DFT results

| Compound | Space group | Case | Theory | Remark | Result | experiment |
|---|---|---|---|---|---|---|
| BiNiTeO<sub>6</sub> | P-31c, #163 | - | r²SCAN+U | - | ΔE<sub>f</sub> -1.23 eV/atom | - |
| Er<sub>5</sub>Ge<sub>3</sub>C | P6<sub>3</sub>/mcm, #193 | - | r²SCAN | - | dip position in the reflection spectrum 650 nm; reflectivity at the bottom of the spectral dip 40 % | - |
| Y<sub>5</sub>Ni<sub>2</sub> | C2/c, #15 | - | r²SCAN | - | computed band-gap energy 0.00 eV | - |
| Pr5B2C5 | P4/ncc | - | r²SCAN | - | cell volume per atom 17.4 Å³/atom | volume = 16.31 Å³/atom (293 K, diffraction) |
| BaTa<sub>5</sub>O<sub>8</sub> | P4/m, #83 | - | HSE | - | DOS within ~0.4 eV of E<sub>F</sub> 0.121 states/eV per atom | - |
| CaIn<sub>6</sub>Ga | P4/mmm, #123 | - | r²SCAN | - | avg. Bader vol. (Ca) 15.1 Å^3; avg. Bader vol. (In) 27.6 Å^3; avg. Bader vol. (Ga) 21.8 Å^3 | - |
| Y2UPuO8 | Pmmm | - | r²SCAN | - | effective hole mass parallel to a 3.6 m0; m*<sub>h</sub>,∥c 10 m0; hole effective mass along b 31 m0 | - |
| cubic perovskite cesium tin chloride | - | - | r²SCAN+D4 | - | ΔE<sub>f</sub> -1.67 eV/atom | - |
| CuZnPdF6 | P-31c | - | r²SCAN and HSE06 | - | strongest IR peak position 357 cm^-1; maximum IR mode intensity 1228 km/mol; total intensity of the IR-active modes 2095 km/mol; maximum polar-mode LO frequency ω<sub>LO</sub> 495 cm^-1 | - |
| CsInTe2 | I-4m2 | - | r²SCAN | - | cell volume per atom 40.8 Å³/atom | CsInTe2 (C2/c): volume = 42.56 Å³/atom (293 K, diffraction) |
| SrIn2CrBr6 | P-1 | - | r²SCAN+U+rVV10 | - | energy above the convex hull 69 meV atom⁻¹; mass density 4.29 g/cm3 | - |
| LiWP | Pmmn | - | r²SCAN | - | cell volume per atom 15.8 Å³/atom | - |
| RuB<sub>2</sub>(110)/TaSi<sub>2</sub>(10-10) junction, coincidence cell 2 | - | - | r²SCAN+rVV10 | - | work of separation 3.48 J/m^2; shortest interfacial contact distance 2.13 angstrom; contact potential 1.72 eV | - |
| Ga<sub>2</sub>TeSe<sub>4</sub> | I4/m, #87 | +1% uniaxial deformation along [001] | HSE | - | computed E<sub>g</sub>^dir 2.520 eV; hole effective mass (harmonic mean over directions) 1.226 m0; total energy per atom referenced to zero strain 0.630 meV atom⁻¹; axial stress under uniaxial loading (tensile positive) 0.760 GPa | - |
| fluorite-type AuIn<sub>2</sub> | - | - | r²SCAN | - | average net Bader charge per Au atom -1.12 e; average net Bader charge per In atom 0.56 e | - |
| Sn4MoO11 | P-1 | - | r²SCAN | - | mass density 6.47 g/cm3; formation energy with respect to competing phases 31 meV atom⁻¹; E<sub>coh</sub> per atom 5.01 eV/atom | - |
| CsCl-type PdIn | - | +1.5% uniaxial deformation along [111] | SOGGA | - | cell volume per atom 17.0 Å³/atom | - |
| Y2NiIrB2N2 | P-4m2 | - | r²SCAN | - | DOS at E<sub>F</sub> 0.32 per eV per atom | - |
| TaCrPd6 | P4/mmm | - | r²SCAN | - | 11 component of the elastic stiffness tensor in Voigt notation 273 GPa; 12 component of the elastic stiffness tensor in Voigt notation 147 GPa; 13 component of the elastic stiffness tensor in Voigt notation 144 GPa; 33 component of the elastic stiffness tensor in Voigt notation 264 GPa; 44 component of the elastic stiffness tensor in Voigt notation 107 GPa; 66 component of the elastic stiffness tensor in Voigt notation 116 GPa | - |
| Ca<sub>3</sub>SnO<sub>2</sub> | P6<sub>3</sub>/mmc, #194 | - | r²SCAN | - | cell volume per atom 18.4 Å³/atom | - |
| 1T-niobium disulfide | - | - | r²SCAN+rVV10 | - | G-modulus 32.8 GPa; modulus of elasticity in tension 79.9 GPa; Poisson ratio (ν) 0.22; mass density 4.47 g/cm3; modulus of hydrostatic compression 39.0 GPa; universal anisotropy index (5G_V/G<sub>R</sub> + K<sub>V</sub>/K<sub>R</sub> − 6) 3.4 | NbS2 (phase not stated): density = 4.4 g/cm³, bulk modulus = 57 GPa |
| Lu2FeRuC2 | Pmmm | - | r²SCAN | - | mass density 9.74 g/cm3; E<sub>coh</sub> per atom 6.10 eV/atom; density of states at the Fermi level 0.443 per eV per atom | - |
| YTaSi | I4/mmm, #139 | - | r²SCAN | - | Fermi-level DOS including spin-orbit effects 0.56 per eV per atom; binding energy per atom relative to free atoms (SOC included) 6.06 eV/atom | - |
| Heusler Co<sub>2</sub>VGa | - | - | r²SCAN | - | interband imaginary permittivity ε″ at 0.5 eV 16; interband imaginary permittivity ε″ at 0.75 eV 20; interband imaginary permittivity ε″ at 1 eV 15; interband imaginary permittivity ε″ at 1.25 eV 9.2; interband imaginary permittivity ε″ at 1.5 eV 11; interband imaginary permittivity ε″ at 2 eV 58 | - |
| Sr<sub>3</sub>LaSe<sub>4</sub> | Cmmm, #65 | - | GGA-PBEsol | - | DOS within ~0.2 eV of E<sub>F</sub> 0.276 states/eV per atom | - |
| Gd<sub>2</sub>GeCl<sub>2</sub> | P-3m1, #164 | T = 300 K | r²SCAN+rVV10 | - | median group velocity of heat-carrying phonons along the direction of lowest thermal conductivity 0.72 km/s; median lifetime of heat-carrying phonons along the direction of lowest thermal conductivity 40 ps | - |
| Sc<sub>4</sub>ZrNi<sub>5</sub> (101) | P4/mmm, #123 | slab thickness = 6.1 Å | GGA-PBEsol | - | surface energy 1.95 J/m^2 | - |
| Ba<sub>2</sub>LaPaS<sub>6</sub> | P2<sub>1</sub>/c, #14 | - | r²SCAN+rVV10 | - | ΔE<sub>f</sub> -2.31 eV/atom | - |
| ZrBr (zirconium monobromide) | R-3m, #166 | holes in the valence band | r²SCAN+SOC | The undoped crystal's own electrons and holes change the coefficient by 10 μV/K or more up to 10²⁰ per cm³ at 300 K, up to 10²⁰ at 600 K and up to 10²⁰ at 900 K, and the second set's often at heavier doping and lower temperature too. Those values, of which some even have their sign reversed, hang on the gap, and on giving electrons and holes the same relaxation time. r2SCAN usually makes a gap too narrow. HSE06 gives these bands a gap of 0.13 eV | max. power factor/τ (T = 300 K) 3.2 ×10¹⁰ W/(m K² s); max. power factor/τ (T = 600 K) 4.1 ×10¹⁰ W/(m K² s); max. power factor/τ (T = 900 K) 4.7 ×10¹⁰ W/(m K² s) | - |
| LiCl·H2O | Cmcm | H vacancy, in the growth that favours it most | r²SCAN with HSE06 band edges | - | ΔE<sub>f</sub>(q = +1) with the Fermi energy at the VBM 0.23 eV; ΔE<sub>f</sub>(q = 0) with the Fermi energy at the VBM 1.92 eV; ΔE<sub>f</sub>(q = -1) with the Fermi energy at the VBM 3.72 eV | - |
| Ca3Ga9Ge2 | Immm | - | r²SCAN | - | Ca 3d partial density of states at the Fermi level per eV per Ca atom 0.29; Ga 4s partial density of states at the Fermi level per eV per Ga atom 0.074; Ga 4p partial density of states at the Fermi level per eV per Ga atom 0.25; Ge 4s partial density of states at the Fermi level per eV per Ge atom 0.063; Ge 4p partial density of states at the Fermi level per eV per Ge atom 0.30 | - |
| LaPtAg<sub>2</sub> | Cmcm, #63 | - | r²SCAN | - | spectral width of the hyperbolic regime 0.00 eV; mean imaginary part of the interband dielectric function from 800 to 2500 nm 28 | - |